Computed values

At the DFT (r2SCAN) level, ScCuBaS₃ in Cmcm shows a volume per atom of 21.3 Å³/atom.

According to PBE+D3(BJ), 1T-tin disulfide (-1.6% biaxial strain in the (0001) plane) has a volume per atom of 22.1 Å³/atom.

According to DFT (r2SCAN), aluminum fluoride (AlF₃) in R32 has a volume per atom of 9.9 Å³/atom. As measured, AlF3 (R-3c) has a volume of 10.90 Å³/atom (diffraction).

At the DFT (r2SCAN) level, B2 RuSc shows a volume per atom of 16.3 Å³/atom. In experiments on it, the volume is 16.43 Å³/atom (diffraction).

According to DFT-PBE, TiAlC₂ in R-3m has a volume per atom of 10.0 Å³/atom.

At the DFT-PBEsol level, hcp cadmium shows a volume per atom of 21.0 Å³/atom. In experiments on it, the volume is 21.59 Å³/atom (diffraction).

According to DFT (r2SCAN), AlTa₃Zr₂ in R-3c has a volume per atom of 19.6 Å³/atom.

According to DFT (r2SCAN), Zr₈H₉ in R32 has a volume per atom of 12.1 Å³/atom.

According to DFT (r2SCAN), InPdTh in P-62m has a volume per atom of 23.3 Å³/atom.

According to DFT-PBE, LiB₂H₇ in Fdd2 has a volume per atom of 12.4 Å³/atom.

According to DFT-PBEsol, ordered AlP₀.₅As₀.₅ in P3m1 (-1.2% biaxial strain in the (11-20) plane) has a volume per atom of 21.3 Å³/atom.

At the optB88-vdW level, AlIrWTi in F-43m shows a volume per atom of 15.0 Å³/atom.

According to DFT-PBEsol, c-silicon (at 1.5 GPa) has a volume per atom of 19.8 Å³/atom. In the lab, Si (Fd-3m) at ambient pressure shows a volume of 20.02 Å³/atom (298 K, diffraction).

According to r2SCAN+rVV10, SnAgF₃ in R3c has a volume per atom of 15.1 Å³/atom.

At the rVV10 level, MoReS4 in P-6m2 shows a volume per atom of 18.5 Å³/atom.

At the r2SCAN+rVV10 level, vacancy-ordered double perovskite Rb2HfCl6 in Fm-3m shows a volume per atom of 28.0 Å³/atom.